DFT results

r2SCAN+U gives YCu<sub>3</sub>O<sub>4</sub> (Pm-3n) a distance to the convex hull of 89 meV/atom, an electronic density of states at the Fermi level N(E<sub>F</sub>) of 0.22 per eV per atom, a Sommerfeld parameter γ from the bare DOS at E<sub>F</sub> of 4.16 mJ/(mol K²) and a crystallographic density D<sub>x</sub> of 6.46 g/cm³.
r2SCAN+U gives NaCr<sub>3</sub>O<sub>8</sub> (C2/m) a vibrational entropy S<sub>vib</sub> at T = 50 K of 17 J/(mol K), a vibrational entropy S<sub>vib</sub> at T = 100 K of 59 J/(mol K), a vibrational entropy S<sub>vib</sub> at T = 200 K of 151 J/(mol K), a vibrational entropy S<sub>vib</sub> at T = 298 K of 228 J/(mol K), a vibrational entropy S<sub>vib</sub> at T = 600 K of 400 J/(mol K) and a vibrational entropy S<sub>vib</sub> at T = 1000 K of 541 J/(mol K).
DFT (r2SCAN) gives scheelite-type YVO<sub>4</sub> (I4<sub>1</sub>/a) a minimum optical phonon frequency ω<sub>min</sub> at the Γ point (imaginary modes negative) of 153.4 cm-1, an isotropically averaged linear thermal expansion coefficient (TEC) at 300 K of 6.311 10⁻⁶/K, a Grüneisen parameter at 300 K of 1.132, a heat capacity C<sub>p</sub> at 300 K of 111.00 J/(mol K) and an absolute entropy at 298.15 K of 106.56 J/(mol K). Measurements on YVO4 (I41/amd) find a linear thermal expansion coefficient of 7.3 10⁻⁶/K. Measurements on YVO4 (zircon, I41/amd) find a heat capacity of 115 J/(mol K) (298 K).
DFT (r2SCAN) predicts that BaPtTeO<sub>6</sub> (P312) has a vibrational entropy S<sub>vib</sub> at T = 50 K of 18.9 J/(mol K), a vibrational entropy S<sub>vib</sub> at T = 100 K of 54.9 J/(mol K), a vibrational entropy S<sub>vib</sub> at T = 200 K of 124.2 J/(mol K), a vibrational entropy S<sub>vib</sub> at T = 298 K of 183.6 J/(mol K), a vibrational entropy S<sub>vib</sub> at T = 600 K of 315.9 J/(mol K) and a vibrational entropy S<sub>vib</sub> at T = 1000 K of 424.8 J/(mol K).
r2SCAN+U predicts that Ni<sub>2</sub>SiO<sub>4</sub> spinel has a 300 K volume of 9.44 Å^3/atom, a crystal density (300 K) of 5.26 g/cm³, a bulk modulus without zero-point or thermal effects of 225 GPa, a K(T = 0 K) of 218 GPa, a K(T = 300 K) of 216 GPa and an isobaric heat capacity at 300 K of 122.5 J/(mol K). When Ni2SiO4 (Fd-3m) is measured, the volume is 9.30 Å³/atom (293 K, diffraction), the density is 5.35 g/cm³ (spinel, 298 K, X-ray), the bulk modulus is 223 GPa (powder X-ray diffraction under hydrostatic pressure) and the heat capacity is 120.8 J/(mol K) (298.15 K, evaluated compilation).
DFT (r2SCAN) predicts that BaMg<sub>3</sub>Ge<sub>2</sub> (C2/m) has a distance to the convex hull of 48 meV/atom, a cohesive energy E<sub>c</sub> of 2.95 eV/atom, an electronic density of states at the Fermi level N(E<sub>F</sub>) of 0.32 per eV per atom, a Sommerfeld parameter γ from the bare DOS at E<sub>F</sub> of 4.56 mJ/(mol K²) and a crystallographic density D<sub>x</sub> of 4.01 g/cm³.
DFT (r2SCAN) gives Sc<sub>3</sub>CuSi<sub>2</sub> (Pnma) a distance to the convex hull of 30 meV/atom, a cohesive energy E<sub>c</sub> of 4.92 eV/atom, an electronic density of states at the Fermi level N(E<sub>F</sub>) of 0.58 per eV per atom, a Sommerfeld parameter γ from the bare DOS at E<sub>F</sub> of 8.16 mJ/(mol K²) and a crystallographic density D<sub>x</sub> of 3.83 g/cm³.
DFT (r2SCAN) gives TiV<sub>2</sub>Pd<sub>8</sub> (C2/m) a distance to the convex hull of 45 meV/atom, a cohesive energy E<sub>c</sub> of 4.64 eV/atom, an electronic density of states at the Fermi level N(E<sub>F</sub>) of 0.76 per eV per atom, a Sommerfeld parameter γ from the bare DOS at E<sub>F</sub> of 19.7 mJ/(mol K²) and a crystallographic density D<sub>x</sub> of 10.27 g/cm³.
DFT (r2SCAN) gives ThPaNi<sub>2</sub>As<sub>2</sub> (P-3m1) a distance to the convex hull of 0.0 meV/atom, a cohesive energy E<sub>c</sub> of 5.60 eV/atom, an electronic density of states at the Fermi level N(E<sub>F</sub>) of 0.73 per eV per atom, a Sommerfeld parameter γ from the bare DOS at E<sub>F</sub> of 10.32 mJ/(mol K²), a crystallographic density D<sub>x</sub> of 10.73 g/cm³ and a formation enthalpy with spin-orbit coupling of -1.057 eV/atom.
DFT (r2SCAN) gives Fe3CoRh12 (P4/mmm) a distance to the convex hull of 24 meV/atom, a cohesive energy E<sub>c</sub> of 5.32 eV/atom, an electronic density of states at the Fermi level N(E<sub>F</sub>) of 0.79 per eV per atom, a Sommerfeld parameter γ from the bare DOS at E<sub>F</sub> of 29.8 mJ/(mol K²) and a crystallographic density D<sub>x</sub> of 11.3 g/cm³.
PBEsol+DMFT gives CaMn<sub>2</sub>N<sub>3</sub> (Cmcm) an electronic specific heat coefficient of 16.482 mJ/(mol K²).
DFT (r2SCAN) predicts that YScS<sub>3</sub> (Pnma) has a vibrational entropy S<sub>vib</sub> at T = 50 K of 12.0 J/(mol K), a vibrational entropy S<sub>vib</sub> at T = 100 K of 42.0 J/(mol K), a vibrational entropy S<sub>vib</sub> at T = 200 K of 100.5 J/(mol K), a vibrational entropy S<sub>vib</sub> at T = 298 K of 143.5 J/(mol K), a vibrational entropy S<sub>vib</sub> at T = 600 K of 226.5 J/(mol K) and a vibrational entropy S<sub>vib</sub> at T = 1000 K of 289.0 J/(mol K).
DFT (r2SCAN) gives SrLa<sub>3</sub>Co (Cmmm) a distance to the convex hull of 101 meV/atom, a cohesive energy E<sub>c</sub> of 3.60 eV/atom, an electronic density of states at the Fermi level N(E<sub>F</sub>) of 1.43 per eV per atom, a Sommerfeld parameter γ from the bare DOS at E<sub>F</sub> of 16.80 mJ/(mol K²) and a crystallographic density D<sub>x</sub> of 5.09 g/cm³.
DFT (r2SCAN) predicts that LaNiBN (P4/nmm) has an isochoric heat capacity C<sub>V</sub> at T = 50 K of 14.8 J/(mol K), an isochoric heat capacity C<sub>V</sub> at T = 100 K of 39.6 J/(mol K), an isochoric heat capacity C<sub>V</sub> at T = 200 K of 68.0 J/(mol K), an isochoric heat capacity C<sub>V</sub> at T = 298 K of 80.8 J/(mol K), an isochoric heat capacity C<sub>V</sub> at T = 600 K of 93.2 J/(mol K) and an isochoric heat capacity C<sub>V</sub> at T = 1000 K of 97.2 J/(mol K).
PBEsol+DMFT gives PtVMoTe<sub>6</sub> (Cm) an electronic specific heat coefficient of 9.279 mJ/(mol K²).
DFT (r2SCAN) predicts that MgCoIn (Pmmm) has a distance to the convex hull of 142 meV/atom, a cohesive energy E<sub>c</sub> of 2.89 eV/atom, an electronic density of states at the Fermi level N(E<sub>F</sub>) of 0.13 per eV per atom, a Sommerfeld parameter γ from the bare DOS at E<sub>F</sub> of 0.90 mJ/(mol K²) and a crystallographic density D<sub>x</sub> of 5.73 g/cm³.
r2SCAN, harmonic, at constant volume gives Pm<sub>3</sub>Pd<sub>20</sub>P<sub>6</sub> (Fm-3m) a lattice specific heat at 298 K in the harmonic approximation (r2SCAN) of 684 J/(mol K).
DFT (r2SCAN) gives PdIn (P2<sub>1</sub>3) a distance to the convex hull of 0.0 meV/atom, a cohesive energy E<sub>c</sub> of 3.82 eV/atom, an electronic density of states at the Fermi level N(E<sub>F</sub>) of 0.32 per eV per atom, a Sommerfeld parameter γ from the bare DOS at E<sub>F</sub> of 1.52 mJ/(mol K²) and a crystallographic density D<sub>x</sub> of 10.28 g/cm³.
DFT (r2SCAN) gives CeVAsO (P4/nmm) a distance to the convex hull of 0.0 meV/atom, a cohesive energy E<sub>c</sub> of 5.69 eV/atom, an electronic density of states at the Fermi level N(E<sub>F</sub>) of 0.56 per eV per atom, a Sommerfeld parameter γ from the bare DOS at E<sub>F</sub> of 5.28 mJ/(mol K²) and a crystallographic density D<sub>x</sub> of 6.84 g/cm³.
DFT (r2SCAN) predicts that ZrMn<sub>2</sub>Ge<sub>2</sub> (I4/mmm) has a distance to the convex hull of 69 meV/atom, a cohesive energy E<sub>c</sub> of 4.40 eV/atom, an electronic density of states at the Fermi level N(E<sub>F</sub>) of 0.47 per eV per atom, a Sommerfeld parameter γ from the bare DOS at E<sub>F</sub> of 5.60 mJ/(mol K²) and a crystallographic density D<sub>x</sub> of 7.35 g/cm³.
DFT (r2SCAN) predicts that Mg<sub>9</sub>InSn<sub>2</sub> (P4/mmm) has a distance to the convex hull of 38 meV/atom, a cohesive energy E<sub>c</sub> of 2.16 eV/atom, an electronic density of states at the Fermi level N(E<sub>F</sub>) of 0.32 per eV per atom, a Sommerfeld parameter γ from the bare DOS at E<sub>F</sub> of 9.1 mJ/(mol K²), a crystallographic density D<sub>x</sub> of 3.57 g/cm³ and a formation enthalpy with spin-orbit coupling of -0.130 eV/atom.
DFT (r2SCAN) predicts that CaFe2O4-type BaGd<sub>2</sub>O<sub>4</sub> has an isochoric heat capacity C<sub>V</sub> at T = 50 K of 35.7 J/(mol K), an isochoric heat capacity C<sub>V</sub> at T = 100 K of 79.8 J/(mol K), an isochoric heat capacity C<sub>V</sub> at T = 200 K of 130.9 J/(mol K), an isochoric heat capacity C<sub>V</sub> at T = 298 K of 151.2 J/(mol K), an isochoric heat capacity C<sub>V</sub> at T = 600 K of 168.0 J/(mol K) and an isochoric heat capacity C<sub>V</sub> at T = 1000 K of 172.2 J/(mol K).
DFT (r2SCAN) predicts that CuZnCr<sub>4</sub>Se<sub>8</sub> (F-43m) has an isochoric heat capacity C<sub>V</sub> at T = 50 K of 91 J/(mol K), an isochoric heat capacity C<sub>V</sub> at T = 100 K of 214 J/(mol K), an isochoric heat capacity C<sub>V</sub> at T = 200 K of 304 J/(mol K), an isochoric heat capacity C<sub>V</sub> at T = 298 K of 328 J/(mol K), an isochoric heat capacity C<sub>V</sub> at T = 600 K of 343 J/(mol K) and an isochoric heat capacity C<sub>V</sub> at T = 1000 K of 347 J/(mol K).
PBEsol+DMFT predicts that Nb<sub>2</sub>V<sub>2</sub>CN<sub>3</sub>(11-20) (P3m1) (film 4.3 angstroms in thickness) has an electronic specific heat coefficient of 18.608 mJ/(mol K²).